LAK run on KAuCl4 (potassium tetrachloroaurate) (space group C2/c, no. 15) (remark: doubtful: it includes the strain energy of another functional's geometry) finished: formation energy = -1.2 eV per atom [measured: KAuCl4 (P21/c): formation enthalpy = -609 kJ/mol (isoperibol solution calorimetry)]
DFT (PBEsol) run on NiBa2Ge2O7 (space group P-421m, no. 113) finished: formation energy = -2.1 eV per atom
DFT (r2SCAN) run on SnMgRb (space group C2/m, no. 12) finished: formation energy = -0.3 eV per atom
r2SCAN+D4 run on NbWS4 (space group Pmmn) finished: formation energy = -1.1 eV per atom
r2SCAN+rVV10 run on ZrK2CsBr8 (space group P2/m, no. 10) finished: formation energy = -1.6 eV per atom
DFT-LDA run on PdBaO3 (space group R-3, no. 148) (remark: doubtful: it includes the strain energy of another functional's geometry) finished: formation energy = -1.7 eV per atom
RPA@r2SCAN run on CdPt5P (space group P4/mmm) finished: formation energy = -0.4 eV per atom
DFT (PBEsol) run on Zr5Al (space group P-62m) finished: formation energy = -0.1 eV per atom